First-principles data

Experimentally, Pt7Cu (Fm-3m) has a volume of 14.77 Å³/atom (diffraction). We ran PBEsol on Pt7Cu (#225) and found that its volume is 14.6 Å³/atom.
When Ga4P2AsSb (#8) is calculated with PBEsol, the volume is 22.7 Å³/atom.